Calculated properties

r2SCAN run on LaPd₆Sn₄ (No. 187) finished: formation energy relative to the convex hull = 15 meV/atom, cohesion energy = 4.44 eV atom⁻¹, DOS at the Fermi level = 0.52 per eV per atom, Sommerfeld parameter γ from the bare DOS at E_F = 13.4 mJ/(mol K²), theoretical density = 9.68 g cm⁻³, spin-orbit-corrected formation energy per atom = -0.660 eV atom⁻¹
r2SCAN run on TiTaPdPt (No. 99) finished: formation energy relative to the convex hull = 102 meV/atom, cohesion energy = 6.21 eV atom⁻¹, DOS at the Fermi level = 0.51 per eV per atom, Sommerfeld parameter γ from the bare DOS at E_F = 4.80 mJ/(mol K²), theoretical density = 13.68 g cm⁻³, spin-orbit-corrected formation energy per atom = -0.598 eV atom⁻¹
PBEsol+DMFT run on spinel Co₃Se₄ finished: electronic specific heat coefficient C_el/T = 17.927 mJ/(mol K²)
r2SCAN run on Pd₅Sb (No. 12) finished: formation energy relative to the convex hull = 0.0 meV/atom, cohesion energy = 4.16 eV atom⁻¹, DOS at the Fermi level = 0.47 per eV per atom, Sommerfeld parameter γ from the bare DOS at E_F = 6.66 mJ/(mol K²), theoretical density = 11.38 g cm⁻³, spin-orbit-corrected formation energy per atom = -0.309 eV atom⁻¹
r2SCAN run on SrAg₁₁Zn (No. 12) finished: formation energy relative to the convex hull = 12 meV/atom, cohesion energy = 2.76 eV atom⁻¹, DOS at the Fermi level = 0.29 per eV per atom, Sommerfeld parameter γ from the bare DOS at E_F = 9.0 mJ/(mol K²), theoretical density = 9.01 g cm⁻³
PBEsol run on Al4AsSb3 (P3m1) finished: S at 298.15 K = 259.44 J/(mol K)
r2SCAN+U, quasi-harmonic to first order, at constant pressure, with the electrons' part, if any run on Na2O (Fm-3m) finished: isobaric heat capacity Cp at 300 K from r2SCAN with a Hubbard U correction = 68.7 J/(mol K) [experiment: heat capacity = 68.89 J/(mol K) (298 K)]
r2SCAN run on MnRh₂Ir (No. 123) finished: formation energy relative to the convex hull = 20 meV/atom, cohesion energy = 5.53 eV atom⁻¹, DOS at the Fermi level = 0.95 per eV per atom, Sommerfeld parameter γ from the bare DOS at E_F = 8.96 mJ/(mol K²), theoretical density = 13.69 g cm⁻³, spin-orbit-corrected formation energy per atom = -0.229 eV atom⁻¹
r2SCAN+U run on Mg₄MnO₅ (No. 12) finished: phonon entropy S_ph(50 K) = 2 J/(mol K), phonon entropy S_ph(100 K) = 19 J/(mol K), phonon entropy S_ph(200 K) = 86 J/(mol K), phonon entropy S_ph(298 K) = 153 J/(mol K), phonon entropy S_ph(600 K) = 304 J/(mol K), phonon entropy S_ph(1000 K) = 426 J/(mol K)
PBEsol+DMFT run on NiBi4 (P4/nbm) finished: electronic specific heat coefficient C_el/T = 9.045 mJ/(mol K²)
a learned potential, harmonic, at constant volume, without any electrons' part, on a structure that the potential relaxed and DFT didn't run on CaSO₄ (No. 31) finished: constant-volume heat capacity C_V at 298 K (MLIP, harmonic approximation) = 97.2 J/(mol K) [experiment: CaSO4 (anhydrite (insoluble), Cmcm): heat capacity = 23.82 cal/(mol K) (298 K)]
PBEsol+DMFT run on MnFe₂Co (No. 139) finished: electronic specific heat coefficient C_el/T = 36.912 mJ/(mol K²)
r2SCAN run on Mo-N-Si-B glass (24 at.% N, 12 at.% Si and 6 at.% B, balance Mo) (remark: a learned potential made the glass) finished: DOS at the Fermi level = 0.49 per eV per atom, γ_bare = 1.4 ×10⁻⁴ k_B/K per atom
r2SCAN run on La₄ScIn₃ (No. 139) finished: formation energy relative to the convex hull = 95 meV/atom, cohesion energy = 3.81 eV atom⁻¹, DOS at the Fermi level = 0.91 per eV per atom, Sommerfeld parameter γ from the bare DOS at E_F = 17.20 mJ/(mol K²), theoretical density = 6.45 g cm⁻³
r2SCAN, harmonic, at constant volume run on wurtzite AlSb finished: molar heat capacity at constant volume at 298 K (harmonic, r²SCAN) = 45.4 J/(mol K) [experiment: AlSb (F-43m): heat capacity = 11.07 cal/(mol K) (298 K)]
r2SCAN run on Ti₂CrIr (No. 225) finished: formation energy relative to the convex hull = 7 meV/atom, cohesion energy = 5.57 eV atom⁻¹, DOS at the Fermi level = 0.66 per eV per atom, Sommerfeld parameter γ from the bare DOS at E_F = 6.20 mJ/(mol K²), theoretical density = 9.79 g cm⁻³, spin-orbit-corrected formation energy per atom = -0.581 eV atom⁻¹
r2SCAN run on Mg₆Ga₅Sn (No. 65) finished: formation energy relative to the convex hull = 74 meV/atom, cohesion energy = 2.42 eV atom⁻¹, DOS at the Fermi level = 0.34 per eV per atom, Sommerfeld parameter γ from the bare DOS at E_F = 9.5 mJ/(mol K²), theoretical density = 4.40 g cm⁻³, spin-orbit-corrected formation energy per atom = -0.114 eV atom⁻¹
r2SCAN+U run on TiNb₂O₆ (No. 5) finished: formation energy relative to the convex hull = 45 meV/atom, DOS at the Fermi level = 0.23 per eV per atom, Sommerfeld parameter γ from the bare DOS at E_F = 4.86 mJ/(mol K²), theoretical density = 5.39 g cm⁻³
r2SCAN run on Al₃P₂As (No. 44) finished: lowest zone-center optical phonon frequency (negative if imaginary) = 119.9 cm-1, mean coefficient of linear thermal expansion at T = 300 K = 3.643 ppm/K, Grüneisen parameter at 300 K = 0.574, heat capacity C_p at 300 K = 125.94 J/(mol K), S at 298.15 K = 133.68 J/(mol K)
r2SCAN run on AgCd₂AtO₆ (No. 146) finished: formation energy relative to the convex hull = 59 meV/atom, DOS at the Fermi level = 0.20 per eV per atom, Sommerfeld parameter γ from the bare DOS at E_F = 4.6 mJ/(mol K²), theoretical density = 7.66 g cm⁻³, spin-orbit-corrected formation energy per atom = -0.569 eV atom⁻¹
r2SCAN run on Ta₆Mo₃Fe (No. 11) finished: formation energy relative to the convex hull = 60 meV/atom, cohesion energy = 7.02 eV atom⁻¹, DOS at the Fermi level = 0.64 per eV per atom, Sommerfeld parameter γ from the bare DOS at E_F = 15.1 mJ/(mol K²), theoretical density = 14.39 g cm⁻³, spin-orbit-corrected formation energy per atom = -0.100 eV atom⁻¹
PBEsol+DMFT run on TiPdGe (No. 62) finished: electronic specific heat coefficient C_el/T = 0.732 mJ/(mol K²)
PBEsol+DMFT run on Ti₃RuCoCu (No. 139), ordered, space group I4/mmm, 80% unlike pairs finished: electronic specific heat coefficient C_el/T = 21.450 mJ/(mol K²)
first-order quasi-harmonic phonons in HSE06 (with r2SCAN's k-mesh correction) run on wurtzite ZnO (No. 186) finished: coefficient of linear thermal expansion α_L at 300 K, averaged over directions (HSE06 hybrid functional) = 4.8 ppm/K, linear expansion coefficient α averaged over 300–1000 K with the HSE06 hybrid functional = 6.3 ppm/K, HSE06 Grüneisen parameter γ at 300 K = 0.74, HSE06-calculated thermal pressure slope α_V·K_T at 300 K = 2.04 MPa/K, HSE06 bulk modulus (Reuss average) at 300 K = 140.4 GPa, constant-pressure heat capacity C_p at 300 K (HSE06) = 40.2 J/(mol K) [experiment: linear thermal expansion coefficient = 3 10⁻⁶/K (ceramic, 298 K, 0.5% porosity), Grüneisen parameter = 0.801 (wurtzite, 298 K, thermodynamic, from expansion, bulk modulus and heat capacity), bulk modulus = 142.6 GPa (wurtzite, x-ray diffraction under pressure), heat capacity = 40.25 J/(mol K) (zincite, 298 K)]